With GFN1-xTB (tight binding), we obtain for ordered Si₀.₅Ge₀.₅ (#146) (at 7.5 GPa) a cell volume per atom of 19.5 Å^3/atom.

With PET-OMat-S (machine-learned potential), we obtain for Cd₂HgZn₃Se₆ (#156) a cell volume per atom of 26.8 Å^3/atom.

Calculations on ordered Rb₀.₅Na₀.₅MgAs (#99) with r2SCAN+rVV10 yield a cell volume per atom of 26.4 Å^3/atom.

Calculations on CoLi₇ (#225) with HSE12 (remark: not the ground state; doubtful) yield a cell volume per atom of 18.2 Å^3/atom.

With DFT (PBEsol), we obtain for Ti3N (R-3c) a cell volume per atom of 13.4 Å^3/atom.

Calculations on KCP (#9) with DFT (PBEsol) yield a cell volume per atom of 30.6 Å^3/atom.

With r2SCAN meta-GGA, we obtain for YAg (Cmcm) a cell volume per atom of 24.6 Å^3/atom. In experiments on YAg (Pm-3m), the volume is 23.70 Å³/atom (diffraction).

Calculations on YZrS3 (Pnma) with r2SCAN meta-GGA yield a cell volume per atom of 20.0 Å^3/atom.

Calculations on CrPd₁₄Au (#123) with r2SCAN meta-GGA yield a cell volume per atom of 15.1 Å^3/atom.

Calculations on Ag₂VO₃F (#14) with r2SCAN meta-GGA yield a cell volume per atom of 13.0 Å^3/atom. When it is measured, the volume is 13.13 Å³/atom (153 K, diffraction).

With r2SCAN+rVV10, we obtain for AgInHfS₄ (#91) a cell volume per atom of 22.4 Å^3/atom.

With AM05, we obtain for magnesium telluride (#36) a cell volume per atom of 33.8 Å^3/atom. When MgTe (P63mc) is measured, the volume is 32.42 Å³/atom (diffraction).

Calculations on Ni₈Ag (#139) with EAM (force field) yield a cell volume per atom of 11.7 Å^3/atom.

With r2SCAN meta-GGA, we obtain for Li5H4F (C2/m) a cell volume per atom of 8.1 Å^3/atom.

With r2SCAN meta-GGA, we obtain for KCrSe₂ (#166) a cell volume per atom of 23.5 Å^3/atom.

With r2SCAN+U, we obtain for Ca₃LaMn₂Ir₂O₁₂ (#1) a cell volume per atom of 11.7 Å^3/atom.

With r2SCAN meta-GGA, we obtain for Ca2Mg3Au2 (C2/m) a cell volume per atom of 23.8 Å^3/atom.

Calculations on TiNbSi₂As₂ (#99) with HSE06 hybrid DFT yield a cell volume per atom of 15.7 Å^3/atom.

Calculations on La₁₂Ni₆O₂₅ (#21) with r2SCAN+U yield a cell volume per atom of 13.3 Å^3/atom.

Calculations on GdCmV₂O₈ (#119) with r2SCAN meta-GGA yield a cell volume per atom of 14.0 Å^3/atom.

Calculations on ordered Hg₀.₅Cd₀.₅Te₀.₅Se₀.₅ (#160) with r2SCAN meta-GGA yield a cell volume per atom of 32.2 Å^3/atom.

Calculations on HfCrSn₂ (#51) with r2SCAN meta-GGA yield a cell volume per atom of 20.4 Å^3/atom.

Calculations on Pd₃TeS₃Se₂ (#8) with HSE06 hybrid DFT yield a cell volume per atom of 19.5 Å^3/atom.

Calculations on FeAlTiTe₄ (#156) with r2SCAN meta-GGA yield a cell volume per atom of 30.0 Å^3/atom.